Computed values

PBE0@PBE gives cubic PtZrGe in F-43m (biaxially strained by +1% in the (111) plane) a calculated smallest direct gap of 3.012 eV. GW (G₀W₀@PBE) gives orthorhombic NbKO3 in Amm2 a calculated smallest direct gap of 4.064 eV. WC predicts that rock-salt YN (remark: doubtful: the gap is so narrow that the bands may be crossed or inverted) has a calculated smallest direct gap of 0.500 eV. As measured, it has a smallest direct gap of 1.45 eV (powder, optical absorption edge). DFT-LDA predicts that marcasite FeS2 (under an applied pressure of 5 GPa) has a calculated smallest direct gap of 1.339 eV. SCAN predicts that trigonal ordered PbS0.5Te0.5 in P3m1 has a calculated smallest direct gap of 1.126 eV. DFT (PBEsol) predicts that tetragonal Cs2SiCl2F4 in I4/mmm has a calculated smallest direct gap of 5.435 eV. GLLB-SC predicts that HfZrO4 in Cmmm has a calculated smallest direct gap of 6.717 eV. GW (G₀W₀@PBE) gives zinc-blende InP in F-43m (at 4 GPa) a calculated smallest direct gap of 1.619 eV. Measurements on InP (cubic (-43m), F-43m) at ambient pressure find a band gap of 1.35 eV. r2SCAN meta-GGA predicts that zinc-blende GaSb in F-43m (+0.75% uniaxial strain along [111]) has a calculated smallest direct gap of 0.329 eV. Measurements on unstrained GaSb (zincblende, F-43m) find a band gap of 0.7 eV (300 K). HSE06@PBE predicts that AlBP2 in P3m1 (-0.5% biaxial strain in the (11-20) plane) has a calculated smallest direct gap of 2.071 eV. HSE06@PBE predicts that a sheet of ZrPtS4 (+1% uniaxial strain in its plane, at right angles to a shortest lattice vector) has a calculated smallest direct gap of 2.005 eV. DFT-LDA gives PbGeO2 in Cm (at 8 GPa) a calculated smallest direct gap of 1.114 eV. SCAN gives stannite GaZn2CuS4 (+0.75% axial strain in the [001] direction) a calculated smallest direct gap of 1.750 eV. LAK predicts that delafossite InAgO2 in R-3m has a calculated smallest direct gap of 1.592 eV. In experiments on it, the smallest direct gap is 3.0 eV (3-layer polytype, powder, diffuse reflectance). r2SCAN meta-GGA gives rhombohedral InYSc2O6 in R3 (biaxially strained by +0.5% in the (0001) plane) a calculated smallest direct gap of 4.238 eV. AM05 predicts that zinc-blende ZnS in F-43m (under an applied pressure of 1.5 GPa) has a calculated smallest direct gap of 2.465 eV. Experiment gives ZnS (zincblende, F-43m) at ambient pressure a band gap of 3.68 eV (300 K). HSE06@PBE predicts that antifluorite K2S has a calculated smallest direct gap of 3.605 eV. PBE0@PBE gives cubic HgF2 a calculated smallest direct gap of 3.751 eV. HSE06 hybrid DFT predicts that hexagonal AlGaCO in P6_3mc (cell parameters taken from InAlCO) has a calculated smallest direct gap of 1.278 eV. HSE06@PBE predicts that hexagonal RbO in P6_3/mmc has a calculated smallest direct gap of 4.240 eV. GW (G₀W₀@PBE) predicts that rhombohedral ZnSiN2 in R3m (biaxially strained by -3% in the (0001) plane) has a calculated smallest direct gap of 2.005 eV. r²SCAN+D3(BJ) gives monoclinic As2Te3 in C2/m a calculated smallest direct gap of 0.569 eV. Experiment gives it a band gap of 1.0 eV (monoclinic, 0 K). revPBE gives the (11-20) trigonal ordered Ga0.5In0.5As0.5Sb0.5 surface in P3m1 (8.7 Å thick film) a calculated smallest direct gap of 1.004 eV. r2SCAN meta-GGA gives trigonal MgGeN2 in P3m1 (ε_biax = +3% in the (0001) plane, all other strains zero) a calculated smallest direct gap of 0.204 eV. Experiment gives MgGeN2 (Pna21) a band gap of 4.28 eV (film, optical transmittance). HSE06 hybrid DFT predicts that a (110) film of KCl (about 8 Å thick) has a calculated smallest direct gap of 5.265 eV. HSE06@PBE predicts that trigonal GaBaSiH in P3m1 has a calculated smallest direct gap of 1.510 eV. PBEsol+SOC gives rhombohedral ordered Ga0.5Al0.5N in R3m (under an applied pressure of 3 GPa) a calculated smallest direct gap of 2.853 eV. PW91 gives CaHfO3 in Pm-3m (on the lattice of CaTiO3) a calculated smallest direct gap of 3.787 eV. PBE0@PBE predicts that monoclinic ordered Sn0.25Ge0.25Si0.5O2 in Pm (+0.8% axial strain in the [001] direction) has a calculated smallest direct gap of 5.009 eV. r2SCAN meta-GGA predicts that half-Heusler TiNiSn in F-43m (at 2.5 GPa) has a calculated smallest direct gap of 1.379 eV. GW (G₀W₀@LDA) predicts that fluorite-type SrCl2 (biaxially strained by +3% in the (001) plane) has a calculated smallest direct gap of 7.668 eV. When unstrained SrCl2 (Fm-3m) is measured, the band gap is 7.5 eV (Cl K and L2). PBE+rVV10L gives wurtzite GaN (-3% axial strain in the [0001] direction) a calculated smallest direct gap of 1.792 eV. Experimentally, unstrained GaN (2H, P63mc) has a band gap of 3.44 eV (direct).